Simulation summary

MgLa<sub>2</sub>CrO<sub>6</sub> (#148) was studied in AM05+SOC, where its average DOS within approximately ±0.2 eV of the Fermi level equals 0.534 states/eV per atom, its maximum atom-resolved spin moment equals 1.877 Bohr magnetons and its maximum magnitude of the site-projected orbital moment equals 0.051 Bohr magnetons. Within DFT-r2SCAN, LaWN<sub>3</sub> (#161) (remark: signs depend on the cell's orientation) is found to have a lattice contribution to the linear electro-optic coefficient r<sub>51</sub> of -14.9 pm/V, a lattice contribution to the linear electro-optic coefficient r<sub>33</sub> of -13.2 pm/V, a lattice contribution to the linear electro-optic coefficient r<sub>13</sub> of -6.55 pm/V and a lattice contribution to the linear electro-optic coefficient r<sub>22</sub> of -6.81 pm/V. Ba<sub>8</sub>Bi<sub>4</sub>OF<sub>2</sub> (#139) was studied in r2SCAN+rVV10, where its oxygen 2p occupation number per atom equals 5.3, its centre of gravity of the occupied O 2p states with respect to the top of the valence band equals -2.84 eV, its fluorine 2p occupation number per atom equals 5.7 and its centre of gravity of the occupied F 2p states with respect to the top of the valence band equals -6.73 eV. NaC<sub>3</sub>O<sub>3</sub> (#70) was studied in DFT-r2SCAN, where its E<sub>hull</sub> equals 268 meV atom⁻¹, its E<sub>coh</sub> equals 5.62 eV/atom and its ρ<sub>calc</sub> equals 2.23 g cm⁻³. MnAl<sub>2</sub>Ge (#63) was studied in DFT-r2SCAN, where its NN Mn–Ge separation equals 2.42 Å and its NN Mn–Al separation equals 2.59 Å. Ir2Zn2B (Immm) was studied in BEEF-vdW, where its magnetization M equals 0.0 Bohr magnetons per atom. L12 TiPt<sub>3</sub> was studied in DFT-HSE06, where its average volume per atom equals 15 Å³ per atom. When TiPt3 (Pm-3m) is measured, the volume is 14.80 Å³/atom (diffraction). Within r2SCAN+rVV10, Cmcm ZrSi2(010) on Fm-3m BaTe(100) is found to have a shortest nearest-neighbor distance across the interface of 3.02 Å. Within DFT-HSE06, P on Se's site next to interstitial H in 2H-WSe2 (P63/mmc) is found to have a total magnetic moment in charge state 0 of 0 Bohr magnetons. Cr<sub>2</sub>O<sub>3</sub> (#60) was studied in r2SCAN+U, where its m<sub>h</sub>* (∥ a) equals 8.5 m₀, its hole effective mass along [010] equals 9.1 m₀ and its hole effective mass along the c axis equals 16 m₀. The 193Ir nuclear gamma resonance (NGR) spectrum of Ba<sub>3</sub>Ir<sub>4</sub>Zn<sub>2</sub> (#12) was studied in DFT-r2SCAN, where its mean isomer shift δ with respect to metallic iridium equals 1.39 mm/s. YNpBr<sub>6</sub> (#5) was studied in r2SCAN+rVV10, where its layer exfoliation energy equals 9.8 meV/Å², its exfoliation energy E<sub>exf</sub> equals 56 meV atom⁻¹ and its monolayer ionization energy equals 5.79 eV.